r2SCAN run on SrPd2As2 (strontium palladium arsenide) (I4/mmm) finished: a-axis resistivity at 300 K = 42 μΩ cm, electrical resistivity along the c axis at 300 K = 19 μΩ cm [lab value: resistivity 20 μΩ cm (in the basal plane, 300 K, four-probe ac)]
PBEsol+SOC run on Ca-Pd-Pb compound CaPdPb (P-62m) finished: a-axis resistivity at 300 K = 43 μΩ cm, electrical resistivity along the c axis at 300 K = 46 μΩ cm
r2SCAN run on Sc3Si5 (scandium silicide) (P-62m) finished: a-axis resistivity at 300 K = 40 μΩ cm, electrical resistivity along the c axis at 300 K = 44 μΩ cm